Simulation summary

PBEsol run on hcp elemental ruthenium (Ru), at a pressure of 4.5 GPa finished: lowest Γ-point phonon frequency excluding acoustic modes (imaginary reported as negative) = 200.0 1/cm, mean linear expansion coefficient α at 300 K = 5.373 10⁻⁶/K, in-plane (⊥ c) coefficient of linear thermal expansion at 300 K = 4.822 10⁻⁶/K, linear thermal expansion coefficient parallel to the c axis at 300 K = 6.473 10⁻⁶/K, Grüneisen γ(300 K) = 2.019, Cp(300 K) = 23.64 J/(mol K); vs experimental value: Ru (P63/mmc) at ambient pressure: heat capacity = 24.2 J/(mol K) (298 K); Ru (hcp, P63/mmc) at ambient pressure: linear thermal expansion coefficient = 6.4 10⁻⁶/K, linear thermal expansion coefficient = 6.7 10⁻⁶/K (in the basal plane, 300 K); Ru (hexagonal, P63/mmc) at ambient pressure: linear thermal expansion coefficient = 8.8 10⁻⁶/K (along c, 323 K)
PBEsol run on trigonal trimagnesium diantimonide (Mg3Sb2) (space group #164), at a pressure of 1 GPa finished: lowest Γ-point phonon frequency excluding acoustic modes (imaginary reported as negative) = 75.95 1/cm, mean linear expansion coefficient α at 300 K = 15.56 10⁻⁶/K, Grüneisen γ(300 K) = 1.489, Cp(300 K) = 120.45 J/(mol K), 298.15 K entropy = 181.80 J/(mol K); vs experimental value: Mg3Sb2 (P-3m1) at ambient pressure: linear thermal expansion coefficient = 22.3 10⁻⁶/K (polycrystal, 300 to 773 K, dilatometry), heat capacity = 124 J/(mol K) (298 K); Mg3Sb2 (hexagonal, P-3m1) at ambient pressure: standard entropy = 136.6 J/(mol K) (298 K)
PBEsol run on MgAgSb (space group F-43m) finished: lowest Γ-point phonon frequency excluding acoustic modes (imaginary reported as negative) = 137.7 1/cm, mean linear expansion coefficient α at 300 K = 16.16 10⁻⁶/K, Grüneisen γ(300 K) = 1.844, Cp(300 K) = 74.28 J/(mol K), 298.15 K entropy = 118.89 J/(mol K); vs experimental value: linear thermal expansion coefficient = 21 10⁻⁶/K (300 to 693 K, high-temperature powder X-ray diffraction)
PET-OMAD-S (machine-learned potential) run on WC-type niobium(III) nitride (NbN) (space group #187) finished: lowest Γ-point phonon frequency excluding acoustic modes (imaginary reported as negative) = 506.3 1/cm, mean linear expansion coefficient α at 300 K = 5.480 10⁻⁶/K, in-plane (⊥ c) coefficient of linear thermal expansion at 300 K = 6.366 10⁻⁶/K, linear thermal expansion coefficient parallel to the c axis at 300 K = 3.709 10⁻⁶/K, Grüneisen γ(300 K) = 1.654, Cp(300 K) = 37.90 J/(mol K); vs experimental value: NbN (cubic, Fm-3m): linear thermal expansion coefficient = 10.1 10⁻⁶/K (293 to 1273 K); NbN (phase not stated): linear thermal expansion coefficient = 10.1 10⁻⁶/K (293 to 543 K), heat capacity = 38.99 J/(mol K) (298.15 K)
PBEsol run on monoclinic ZrO2 (space group P21/c) finished: lowest Γ-point phonon frequency excluding acoustic modes (imaginary reported as negative) = 106.3 1/cm, mean linear expansion coefficient α at 300 K = 5.613 10⁻⁶/K, Grüneisen γ(300 K) = 1.067, Cp(300 K) = 56.91 J/(mol K), 298.15 K entropy = 50.25 J/(mol K); vs experimental value: linear thermal expansion coefficient = 8 10⁻⁶/K (monoclinic, 298 to 1353 K), heat capacity = 56.1 J/(mol K) (baddeleyite, 298 K), standard entropy = 50.4 J/(mol K) (298.15 K, evaluated compilation)
PBEsol run on delta-WN (space group P-6m2) finished: lowest Γ-point phonon frequency excluding acoustic modes (imaginary reported as negative) = 475.6 1/cm, mean linear expansion coefficient α at 300 K = 7.788 10⁻⁶/K, in-plane (⊥ c) coefficient of linear thermal expansion at 300 K = 5.621 10⁻⁶/K, linear thermal expansion coefficient parallel to the c axis at 300 K = 12.12 10⁻⁶/K, Grüneisen γ(300 K) = 2.769, Cp(300 K) = 42.58 J/(mol K)
LDA run on fluorite cadmium difluoride (CdF2) (space group #225) finished: lowest Γ-point phonon frequency excluding acoustic modes (imaginary reported as negative) = 239.3 1/cm, mean linear expansion coefficient α at 300 K = 15.36 10⁻⁶/K, Grüneisen γ(300 K) = 1.984, Cp(300 K) = 68.31 J/(mol K), 298.15 K entropy = 79.71 J/(mol K); vs experimental value: linear thermal expansion coefficient = 19 10⁻⁶/K (fluorite), Grüneisen parameter = 2.45, heat capacity = 66 J/(mol K) (298 K), standard entropy = 77.4 J/(mol K) (single crystal, 298 K)
PET-OMAD-S (machine-learned potential) run on sulvanite Cu3NbTe4 (space group #215) finished: lowest Γ-point phonon frequency excluding acoustic modes (imaginary reported as negative) = 50.22 1/cm, mean linear expansion coefficient α at 300 K = 12.84 10⁻⁶/K, Grüneisen γ(300 K) = 0.832, Cp(300 K) = 192.96 J/(mol K), 298.15 K entropy = 320.16 J/(mol K)
PET-OMAD-S (machine-learned potential) run on trigonal ScInAlN3 (space group #156) finished: lowest Γ-point phonon frequency excluding acoustic modes (imaginary reported as negative) = 132.8 1/cm, mean linear expansion coefficient α at 300 K = 9.515 10⁻⁶/K, in-plane (⊥ c) coefficient of linear thermal expansion at 300 K = 11.06 10⁻⁶/K, linear thermal expansion coefficient parallel to the c axis at 300 K = 6.423 10⁻⁶/K, Grüneisen γ(300 K) = 1.997, Cp(300 K) = 117.60 J/(mol K)
PET-OMAD-S (machine-learned potential) run on cubic dipotassium telluride (K2Te) (space group #225) finished: lowest Γ-point phonon frequency excluding acoustic modes (imaginary reported as negative) = 103.2 1/cm, mean linear expansion coefficient α at 300 K = 24.13 10⁻⁶/K, Grüneisen γ(300 K) = 1.050, Cp(300 K) = 75.33 J/(mol K), 298.15 K entropy = 145.65 J/(mol K)
PBEsol run on orthorhombic BaPd (space group #63) finished: lowest Γ-point phonon frequency excluding acoustic modes (imaginary reported as negative) = 64.32 1/cm, mean linear expansion coefficient α at 300 K = 15.88 10⁻⁶/K, Grüneisen γ(300 K) = 1.206, Cp(300 K) = 50.12 J/(mol K), 298.15 K entropy = 103.10 J/(mol K)
PBEsol run on tetragonal LaRh2Si2 (space group #139) finished: lowest Γ-point phonon frequency excluding acoustic modes (imaginary reported as negative) = 125.5 1/cm, mean linear expansion coefficient α at 300 K = 8.271 10⁻⁶/K, Grüneisen γ(300 K) = 1.583, Cp(300 K) = 115.70 J/(mol K), 298.15 K entropy = 142.75 J/(mol K)
PBEsol run on β-cadmium indium selenide (CdIn2Se4) (space group #82) finished: lowest Γ-point phonon frequency excluding acoustic modes (imaginary reported as negative) = 57.02 1/cm, mean linear expansion coefficient α at 300 K = 9.322 10⁻⁶/K, Grüneisen γ(300 K) = 0.579, Cp(300 K) = 168.70 J/(mol K), 298.15 K entropy = 291.90 J/(mol K)
PET-OMAD-S (machine-learned potential) run on cubic perovskite rubidium trifluorozincate (RbZnF3) (space group #221) finished: lowest Γ-point phonon frequency excluding acoustic modes (imaginary reported as negative) = 115.6 1/cm, mean linear expansion coefficient α at 300 K = 19.20 10⁻⁶/K, Grüneisen γ(300 K) = 1.640, Cp(300 K) = 117.20 J/(mol K), 298.15 K entropy = 150.90 J/(mol K)
PBEsol run on cubic osmium diselenide (OsSe2) (space group #205) finished: lowest Γ-point phonon frequency excluding acoustic modes (imaginary reported as negative) = 120.8 1/cm, mean linear expansion coefficient α at 300 K = 6.210 10⁻⁶/K, Grüneisen γ(300 K) = 1.549, Cp(300 K) = 69.72 J/(mol K), 298.15 K entropy = 84.51 J/(mol K)
PET-OMAD-S (machine-learned potential) run on LaAgSb2 (space group P4/nmm) finished: lowest Γ-point phonon frequency excluding acoustic modes (imaginary reported as negative) = 47.84 1/cm, mean linear expansion coefficient α at 300 K = 14.83 10⁻⁶/K, Grüneisen γ(300 K) = 1.835, Cp(300 K) = 100.28 J/(mol K), 298.15 K entropy = 186.28 J/(mol K); vs experimental value: linear thermal expansion coefficient = 15 10⁻⁶/K (single crystal, 300 K, capacitive dilatometry of Bud'ko et al.)
PBEsol run on tetragonal Pd2ZrSi2 (space group #139) finished: lowest Γ-point phonon frequency excluding acoustic modes (imaginary reported as negative) = 75.33 1/cm, mean linear expansion coefficient α at 300 K = 9.320 10⁻⁶/K, Grüneisen γ(300 K) = 2.010, Cp(300 K) = 115.80 J/(mol K), 298.15 K entropy = 150.20 J/(mol K)
PET-OMAD-S (machine-learned potential) run on tetragonal lead(II) titanate (PbTiO3) (space group #99), at a pressure of 20 GPa finished: lowest Γ-point phonon frequency excluding acoustic modes (imaginary reported as negative) = 28.53 1/cm, mean linear expansion coefficient α at 300 K = 3.846 10⁻⁶/K, Grüneisen γ(300 K) = 0.973, Cp(300 K) = 99.80 J/(mol K), 298.15 K entropy = 120.70 J/(mol K); vs experimental value: PbTiO3 (P4mm) at ambient pressure: linear thermal expansion coefficient = -3.5 10⁻⁶/K (298 K), heat capacity = 104.4 J/(mol K) (298 K), standard entropy = 112 J/(mol K) (298 K)
PBEsol run on AlB2-type niobium diboride (NbB2) finished: lowest Γ-point phonon frequency excluding acoustic modes (imaginary reported as negative) = 436.2 1/cm, mean linear expansion coefficient α at 300 K = 5.620 10⁻⁶/K, in-plane (⊥ c) coefficient of linear thermal expansion at 300 K = 3.012 10⁻⁶/K, linear thermal expansion coefficient parallel to the c axis at 300 K = 10.84 10⁻⁶/K, Grüneisen γ(300 K) = 1.705, Cp(300 K) = 49.50 J/(mol K); vs experimental value: linear thermal expansion coefficient = 8 10⁻⁶/K (300 to 1300 K), linear thermal expansion coefficient = 5.51 10⁻⁶/K (polycrystal, in the basal plane, 298 to 1023 K, high-temperature X-ray diffraction), linear thermal expansion coefficient = 8.5 10⁻⁶/K (powder, along c, 300 K, high-temperature X-ray diffraction), heat capacity = 48 J/(mol K) (hexagonal)
PET-OMAD-S (machine-learned potential) run on Rb3VO8 (space group I-42m) finished: lowest Γ-point phonon frequency excluding acoustic modes (imaginary reported as negative) = 40.01 1/cm, mean linear expansion coefficient α at 300 K = 35.42 10⁻⁶/K, Grüneisen γ(300 K) = 1.636, Cp(300 K) = 252.2 J/(mol K), 298.15 K entropy = 330.4 J/(mol K)
PET-OMAD-S (machine-learned potential) run on tetragonal ZrTaC2 (space group #123) finished: lowest Γ-point phonon frequency excluding acoustic modes (imaginary reported as negative) = 188.1 1/cm, mean linear expansion coefficient α at 300 K = 5.871 10⁻⁶/K, in-plane (⊥ c) coefficient of linear thermal expansion at 300 K = 5.996 10⁻⁶/K, linear thermal expansion coefficient parallel to the c axis at 300 K = 5.621 10⁻⁶/K, Grüneisen γ(300 K) = 1.757, Cp(300 K) = 74.60 J/(mol K)
PET-OMAD-S (machine-learned potential) run on trigonal TaHfC2 (space group #164) finished: lowest Γ-point phonon frequency excluding acoustic modes (imaginary reported as negative) = 85.68 1/cm, mean linear expansion coefficient α at 300 K = 5.762 10⁻⁶/K, in-plane (⊥ c) coefficient of linear thermal expansion at 300 K = 5.403 10⁻⁶/K, linear thermal expansion coefficient parallel to the c axis at 300 K = 6.479 10⁻⁶/K, Grüneisen γ(300 K) = 1.603, Cp(300 K) = 79.16 J/(mol K); vs experimental value: TaHfC2 (alloy, Fm-3m): linear thermal expansion coefficient = 7.41 10⁻⁶/K (95.7% dense, 298 to 2273 K)
PET-OMAD-S (machine-learned potential) run on L12 Pt3Sn (space group Pm-3m), at 9 GPa finished: lowest Γ-point phonon frequency excluding acoustic modes (imaginary reported as negative) = 104.6 1/cm, mean linear expansion coefficient α at 300 K = 11.45 10⁻⁶/K, Grüneisen γ(300 K) = 3.327, Cp(300 K) = 99.88 J/(mol K), 298.15 K entropy = 160.76 J/(mol K)
PBEsol run on AlB2-type yttrium diboride (YB2) (space group #191) finished: lowest Γ-point phonon frequency excluding acoustic modes (imaginary reported as negative) = 356.5 1/cm, mean linear expansion coefficient α at 300 K = 5.913 10⁻⁶/K, in-plane (⊥ c) coefficient of linear thermal expansion at 300 K = 5.209 10⁻⁶/K, linear thermal expansion coefficient parallel to the c axis at 300 K = 7.320 10⁻⁶/K, Grüneisen γ(300 K) = 1.204, Cp(300 K) = 54.78 J/(mol K); vs experimental value: linear thermal expansion coefficient = 8.5 10⁻⁶/K (along c, 300 to 900 K), linear thermal expansion coefficient = 9.4 10⁻⁶/K (in the basal plane, 300 to 900 K)
PBEsol run on dolomite CaMgC2O6 (space group #148), at a pressure of 4 GPa finished: lowest Γ-point phonon frequency excluding acoustic modes (imaginary reported as negative) = 140.9 1/cm, mean linear expansion coefficient α at 300 K = 6.279 10⁻⁶/K, Grüneisen γ(300 K) = 0.824, Cp(300 K) = 154.4 J/(mol K), 298.15 K entropy = 151.6 J/(mol K); vs experimental value: CaMgC2O6 (R-3) at ambient pressure: heat capacity = 157.5 J/(mol K) (298.15 K, evaluated compilation), standard entropy = 155.2 J/(mol K) (298.15 K, evaluated compilation); CaMgC2O6 (dolomite, R-3) at ambient pressure: linear thermal expansion coefficient = 10.3 10⁻⁶/K (293 to 473 K), Grüneisen parameter = 1.06 (298 K)
PBEsol run on trigonal InBNP (space group #156) finished: lowest Γ-point phonon frequency excluding acoustic modes (imaginary reported as negative) = 128.0 1/cm, mean linear expansion coefficient α at 300 K = 4.355 10⁻⁶/K, in-plane (⊥ c) coefficient of linear thermal expansion at 300 K = 5.157 10⁻⁶/K, linear thermal expansion coefficient parallel to the c axis at 300 K = 2.752 10⁻⁶/K, Grüneisen γ(300 K) = 0.822, Cp(300 K) = 70.84 J/(mol K)
PBEsol run on tetragonal KCu2Se2 (space group #139) finished: lowest Γ-point phonon frequency excluding acoustic modes (imaginary reported as negative) = 88.20 1/cm, mean linear expansion coefficient α at 300 K = 24.62 10⁻⁶/K, Grüneisen γ(300 K) = 1.423, Cp(300 K) = 126.15 J/(mol K), 298.15 K entropy = 205.30 J/(mol K)
PBEsol run on tetragonal Ti2RuMo (space group #123) finished: lowest Γ-point phonon frequency excluding acoustic modes (imaginary reported as negative) = 146.7 1/cm, mean linear expansion coefficient α at 300 K = 6.961 10⁻⁶/K, Grüneisen γ(300 K) = 1.648, Cp(300 K) = 94.92 J/(mol K), 298.15 K entropy = 112.76 J/(mol K)
PBEsol run on hexagonal lanthanum sesquioxide (La2O3) finished: lowest Γ-point phonon frequency excluding acoustic modes (imaginary reported as negative) = 103.9 1/cm, mean linear expansion coefficient α at 300 K = 12.54 10⁻⁶/K, in-plane (⊥ c) coefficient of linear thermal expansion at 300 K = 10.44 10⁻⁶/K, linear thermal expansion coefficient parallel to the c axis at 300 K = 16.72 10⁻⁶/K, Grüneisen γ(300 K) = 1.967, Cp(300 K) = 110.15 J/(mol K); vs experimental value: linear thermal expansion coefficient = 11.9 10⁻⁶/K (hexagonal), linear thermal expansion coefficient = 11.9 10⁻⁶/K (298 to 1053 K), heat capacity = 108.78 J/(mol K) (298 K)
PBEsol run on hafnon (hafnium(IV) silicate) (HfSiO4), at a pressure of 6 GPa finished: lowest Γ-point phonon frequency excluding acoustic modes (imaginary reported as negative) = 111.0 1/cm, mean linear expansion coefficient α at 300 K = 2.014 10⁻⁶/K, Grüneisen γ(300 K) = 0.593, Cp(300 K) = 99.72 J/(mol K), 298.15 K entropy = 89.94 J/(mol K); vs experimental value: HfSiO4 (I41/amd) at ambient pressure: linear thermal expansion coefficient = 3.6 10⁻⁶/K (298 to 1573 K, XRD)
PET-OMAD-S (machine-learned potential) run on CdZnO2 (space group P-4m2) finished: lowest Γ-point phonon frequency excluding acoustic modes (imaginary reported as negative) = 49.83 1/cm, mean linear expansion coefficient α at 300 K = 2.550 10⁻⁶/K, Grüneisen γ(300 K) = 0.371, Cp(300 K) = 83.44 J/(mol K), 298.15 K entropy = 105.56 J/(mol K)
PET-OMAD-S (machine-learned potential) run on cubic LiCu2Ge (space group #225) finished: lowest Γ-point phonon frequency excluding acoustic modes (imaginary reported as negative) = 115.8 1/cm, mean linear expansion coefficient α at 300 K = 24.15 10⁻⁶/K, Grüneisen γ(300 K) = 2.317, Cp(300 K) = 95.08 J/(mol K), 298.15 K entropy = 131.92 J/(mol K)